C12H6Li2O4 [P21/c], (001) surface, ending in H over O, from the bulk band edges
functional: HSE
surface electron affinity (EA): 2.94 eV

alpha′-digallium trisulfide [Cc, monoclinic], +2.4% biaxial strain in the (001) plane
functional: r²SCAN
directionally averaged hole effective mass (harmonic mean): 1.317 m₀
strain energy per atom: 4.723 meV/atom
average in-plane stress (tensile positive): 1.507 GPa

trigonal NaCaScF₆ [P3, trigonal]
functional: HSE
frequency of the lowest Γ-point optical mode (negative values denote imaginary frequencies): 69.09 1/cm

hexagonal Cd₃AlB₈ [P6/mmm, hexagonal]
functional: r²SCAN+rVV10
near-Fermi-level density of states (DOS, window half-width ≈ 0.4 eV): 0.192 states/eV per atom

tetragonal Zr₄NbC₅ [I4/m, tetragonal]
functional: SevenNet-l3i5 (machine-learned potential)
c44: 133.1 GPa
Voigt-Reuss-Hill Poisson ratio ν_VRH: 0.229
polycrystalline longitudinal elastic wave velocity vl: 8.055 km s⁻¹
aggregate shear-wave velocity VS: 4.776 km s⁻¹
Debye temperature derived from elastic moduli: 673.4 K

monoclinic Ca₂Ir₃Al₉ [C2/c, monoclinic]
functional: r²SCAN
worst-axis ρ0λ: 47.3 ×10⁻¹⁶ Ω m²

ZrAs2O7 [P21/c]
functional: r²SCAN
elastic stiffness constant C46: 10.3 GPa

rhombohedral Ni₃GeO₅ [R3̄m, rhombohedral]
functional: r²SCAN+U
density ρ: 6.15 g/cm³
formation energy ΔEcp relative to the most competing phases: -2 meV/atom

Al₂MgO₄ glass, F atom occupying an O site (F_O), mean over sites
functional: HSE
remark: this method failed its lab check; a learned potential made the glass; only 3 of 6 sites gave a value
effective on-site correlation energy U at charge 0: -0.75 eV

monoclinic Fe₂Pt₂Al [C2/m, monoclinic]
functional: MACE-MPA-0 (machine-learned potential)
frequency of the lowest Γ-point optical mode (negative values denote imaginary frequencies): 94.24 1/cm

α-MnMoO4-type chromium(III) vanadate, at 4.5 GPa
functional: r²SCAN
average volume per atom: 11.5 Å³/atom
measured: CrVO4 (C2/m) at ambient pressure: volume = 11.66 Å³/atom (293 K, diffraction)

orthorhombic KCu₂NbSe₄ [Ama2, orthorhombic], Mg atom occupying a Cu lattice site (Mg_Cu), site 4a at 0 0 0.26, in the growth that favours it most
functional: r²SCAN+rVV10 with HSE06 band edges
formation energy (charge +1, Fermi level at VBM): 0.32 eV
formation energy (charge 0, Fermi level at VBM): 1.74 eV
formation energy (charge -1, Fermi level at VBM): 3.82 eV

CuSbS3 [R-3]
functional: r²SCAN+rVV10
hull distance: 38 meV/atom
cohesive energy (E_coh): 3.48 eV atom⁻¹
density ρ: 4.52 g/cm³
E_form (SOC): -0.242 eV atom⁻¹

tetragonal Rh₂PdSb [I4/mmm, tetragonal]
functional: OFR2
remark: doubtful: it includes the strain energy of another functional's geometry
ΔEf: -0.24 eV atom⁻¹

CaLaPt2Ni6B2 [P6/mmm], neutral La-on-Pt antisite, 36-atom cell, from the pure elements
functional: r²SCAN+rVV10
defect formation enthalpy ΔHf: 1.06 eV

monoclinic Sr₃AlN₃ [P2₁/c, monoclinic]
functional: r²SCAN
hull distance: 14 meV/atom
cohesive energy (E_coh): 4.34 eV atom⁻¹
density ρ: 4.63 g/cm³

tetragonal ScPt₆Zn [P4/mmm, tetragonal]
functional: optB88-vdW
near-Fermi-level density of states (DOS, window half-width ≈ 0.2 eV): 0.768 states/eV per atom

trigonal Cs₃Ag₂ScF₉ [P3̄m1, trigonal]
functional: r²SCAN
magnetisation μ0M: 0.044 T
spin polarisation at the Fermi level: -100 %

LiMoF6 [C2/m]
functional: r²SCAN+U
Curie transition temperature: 1.4 K
molecular-field ordering temperature: 1.9 K
Curie–Weiss θ: 1.9 K
energy span of the magnon dispersion: 1.6 meV
spin-wave stiffness constant D: 4.2 meV Å²
exchange stiffness parameter: 0.02 pJ/m

CeO₂(111) (Fm3̄m) on a CaCd₂As₂(0001) (P3̄m1) substrate
functional: r²SCAN+rVV10 with HSE06 band edges
valence-band edge of the film above that of the substrate: -2.79 eV
conduction-band edge of the film above that of the substrate: -0.22 eV

orthorhombic tungsten hemicarbide
functional: OFR2
remark: doubtful: it includes the strain energy of another functional's geometry
ΔEf: -0.05 eV atom⁻¹
measured: W2C (P-3m1): formation enthalpy = -26.4 kJ/mol (298 K)

tetragonal ordered ZnS₀.₈Se₀.₂ [I4̄, tetragonal]
functional: GGA-PBEsol
average volume per atom: 19.8 Å³/atom

tetragonal Ru₃Pt₃Ga [P4/nmm, tetragonal]
functional: r²SCAN
density ρ: 15.79 g/cm³
formation energy ΔEcp relative to the most competing phases: 147 meV/atom
cohesive energy (E_coh): 5.67 eV atom⁻¹
density of states at the Fermi level: 0.77 per eV per atom

tetragonal BaMg₂LaCo [P4/mmm, tetragonal]
functional: WC
near-Fermi-level density of states (DOS, window half-width ≈ 0.4 eV): 0.754 states/eV per atom

Ba2ScTiS6 [R-3m]
functional: r²SCAN
imaginary part of the interband dielectric function at 0.5 eV: 9.4
imaginary part of the interband dielectric function at 0.75 eV: 2.6
imaginary part of the interband dielectric function at 1 eV: 1.1
imaginary part of the interband dielectric function at 1.25 eV: 1.8
imaginary part of the interband dielectric function at 1.5 eV: 5.1
imaginary part of the interband dielectric function at 2 eV: 7.0

BaMg2FeH8 [P-3m1], (0001) surface, ending in 3 H over Mg, from the bulk band edges
functional: HSE
surface electron affinity (EA): 2.05 eV

tetragonal LiCuAl₂S₄ [I4̄, tetragonal]
functional: r²SCAN
basal-plane hole effective mass: 5.0 m₀
hole effective mass along the c axis: 8.9 m₀

tetragonal YPd₅Te(001) [P4/mmm, tetragonal], slab: large
functional: RPBE
DFT-RPBE CO adsorption energy: -0.777 eV

monoclinic Ba₂CaGeTe₄ [P2/m, monoclinic]
functional: SevenNet-l3i5 (machine-learned potential)
frequency of the lowest Γ-point optical mode (negative values denote imaginary frequencies): -47.86 1/cm

NiPdV2O8 [P-3m1]
functional: r²SCAN+U
calculated electronic band gap: 1.58 eV

orthorhombic MnPd₁₄Zn [Amm2, orthorhombic]
functional: r²SCAN
ΔEf: -0.16 eV atom⁻¹

KNaNpBr6 [P-31c]
functional: r²SCAN+U
hull distance: 2 meV/atom
density ρ: 3.86 g/cm³